Computed values

At the hybrid DFT (HSE06) level, hexagonal ZrTa2C in P63/mmc shows a calculated VBM–CBM gap of 0.00 eV. At the hybrid DFT (HSE06) level, K2Ca5S2 in P-3m1 shows a calculated VBM–CBM gap of 0.00 eV. At the PBE0 level, monoclinic NaTaI6 in C2/m shows a calculated VBM–CBM gap of 2.47 eV. According to hybrid DFT (HSE06), trigonal K3Mg2CdF9 in P-3m1 has a calculated VBM–CBM gap of 7.68 eV. At the hybrid DFT (HSE06) level, tetragonal La2W4SiGe3C2 in I4mm (+1.6% uniaxial strain along [110]) shows a calculated VBM–CBM gap of 0.00 eV. According to hybrid DFT (HSE06), monoclinic KTl2Cl4 in C2/m has a calculated VBM–CBM gap of 2.39 eV. According to HISS+SOC, tetragonal TiMoAu in P4/nmm (on the lattice of TiNbAu) has a calculated VBM–CBM gap of 0.00 eV. At the hybrid DFT (HSE06) level, orthorhombic Ag4Cl2IBr in Fmm2 shows a calculated VBM–CBM gap of 2.54 eV. At the hybrid DFT (HSE06) level, monoclinic HgP2H4 in Cc shows a calculated VBM–CBM gap of 3.29 eV. Measurements on TeO3 (R-3c) find a band gap of 3.1 eV (reanalysis of a published diffuse reflectance spectrum). At the hybrid DFT (HSE06) level, beta-TeO3 shows a calculated VBM–CBM gap of 3.02 eV. At the hybrid DFT (HSE06) level, monoclinic SrLaO2(O2) in Cm shows a calculated VBM–CBM gap of 1.76 eV. At the DFT (PBEsol) level, orthorhombic NbCo6Ag5 in Cmmm shows a calculated VBM–CBM gap of 0.00 eV. At the hybrid DFT (HSE06) level, tetragonal Mn2GeSe4 in I-4 shows a calculated VBM–CBM gap of 2.10 eV. According to hybrid DFT (HSE06), rhombohedral Ba2TeSe in R-3m has a calculated VBM–CBM gap of 2.39 eV. At the hybrid DFT (HSE06) level, monoclinic Sc4Ta3NbO16 in C2 shows a calculated VBM–CBM gap of 5.02 eV. At the DFT (r2SCAN) level, Am2PN4 in Pnma shows a calculated VBM–CBM gap of 0.00 eV.